Task: estimate the PBEsol result for a (2 1 0) slab of Ti3Si (titanium silicide) (No. 86).
Answer: surface energy γ 2.28 J/m^2

Task: estimate the r2SCAN and r2SCAN+rVV10 result for ZnAl2Te4 (I-4).
Answer: high-frequency dielectric constant ε∞ 7.37, ionic dielectric constant 2.29, optical refractive index 2.72, birefringence 0.009, reflectance in the transparent region below the gap 0.213 and electronic part of the polarisability (αel) 34.6 Å³ per formula unit

Task: estimate the r2SCAN+rVV10 shifted to the HSE06 gap result for BaAcAsTe (No. 160).
Answer: refractive index extrapolated to infinite wavelength 2.77, high-frequency dielectric constant ε∞ 7.65, refractive index n (λ = 589 nm) 3.17, Δn (long-wavelength limit) 0.050, birefringence Δn at 589 nm 0.005 and optical absorption edge at 1 μm⁻¹ (direct transitions only) 1.62 eV

Task: estimate the r²SCAN result for a (11-21) slab of Mg-Pd-Au-Ga compound Mg3PdAu2Ga3 (No. 189) (terminated by half a layer of Pd over Ga and, on the other side, terminated by half a layer of Pd over 2 Au).
Answer: avg. surface energy γs 0.99 J/m^2 and mean tensile surface stress τ (in-plane average) 1.2 N/m

Q: What does HSE06 + spin-orbit coupling give for free carriers (electrons) in CsAgCl2 (cesium silver chloride) (No. 63)?
A: The thermopower at 300 K for a doping level of 1e+18 cm⁻³ is -374 μV/K, the thermopower at 300 K for a doping level of 1e+19 cm⁻³ is -187 μV/K and the thermopower at 300 K for a doping level of 1e+20 cm⁻³ is -55 μV/K.

Task: estimate the r2SCAN+rVV10 result for Rb3Ce2AcSe6 (rubidium cerium actinium selenide) (No. 12).
Answer: m*_DOS (electrons) 24 m_0, Nc at 300 K 2.9e+21 cm⁻³, gap to the next-higher conduction band in the same spin channel 0.00 eV, mdh* 30 m_0, Nv at 300 K 4.2e+21 cm⁻³ and energy offset ΔE to the next same-spin valence band 1.54 eV

Task: estimate the r2SCAN+U result for Ti3Ru2Ir3Si2O20 (Cmm2) (species: H2).
Answer: negative of the reaction energy for H2 uptake 1.71 eV per molecule and H2 uptake by weight in the first reaction step 0.31 %

Q: What does PET-MAD-S 1.6 (machine-learned potential) give for Li2C2N2SeS (No. 6)?
A: The heat of formation is -0.41 eV/atom.

Task: estimate the r2SCAN + spin-orbit coupling result for Tl2ZnSnBr6 (thallium zinc tin bromide) (No. 148).
Answer: Eg (r2SCAN+SOC) 1.87 eV

Q: What does r²SCAN give for Cs2C2O4 (No. 14)?
A: The C44 is 8.4 GPa, the C55 is 9.0 GPa, the C66 is 10.0 GPa, the C15 is -1.4 GPa, the C25 is -1.2 GPa and the C35 is 2.2 GPa.

Q: What does r²SCAN give for Cr2Co21B6 (chromium cobalt boride) (No. 225)?
A: The shear modulus μ is 94.9 GPa, the Young modulus is 248 GPa, the lateral contraction ratio ν is 0.31, the density is 8.33 g/cm3, the bulk modulus B is 212 GPa and the elastic anisotropy index Aᵁ is 0.22.

Q: What does G0W0 with spin-orbit coupling give for X2 phase Y2SiO5?
A: The calculated energy band gap is 7.30 eV.
Measurements on it find an optical gap of 6.69 eV (8 K).

Q: What does r2SCAN+rVV10 give for RbGaGeSe3 (No. 63)?
A: The Vzz(Rb) is 2.20 ×10²¹ V/m², the ηQ(Rb) is 0.10, the magnitude of e²qQ/h at the Rb site is 7.09 MHz, the highest nuclear quadrupole resonance frequency of rubidium is 3.55 MHz, the Vzz(Ga) is -6.82 ×10²¹ V/m² and the ηQ(Ga) is 0.38.

Q: What does r2SCAN+rVV10 give for Hf3Te4 (C2/m)?
A: The Drude plasma frequency is 2.27 eV, the root-mean-square Fermi velocity is 3.60 ×10⁵ m/s, the λ × ρ0 is 36.9 ×10⁻¹⁶ Ω m², the smallest principal plasma frequency is 1.56 eV, the largest principal plasma frequency is 2.62 eV and the ρλ along the most favorable axis is 27.9 ×10⁻¹⁶ Ω m².

Q: What does HSE06 give for S on Si's site next to Zn on Si's site in diamond cubic Si (Fd-3m)?
A: The E_bind (> 0 is attractive) for S_{Si} (q = +2) + Zn_{Si} (q = -1) -> (S_{Si}–Zn_{Si}) (q = +1) is 2.05 eV and the E_bind (> 0 is attractive) for S_{Si} (q = +1) + Zn_{Si} (q = -1) -> (S_{Si}–Zn_{Si}) (q = 0) is 2.55 eV.

Task: estimate the r²SCAN result for YPd2Ga4 (Pnma).
Answer: heat of formation -0.71 eV/atom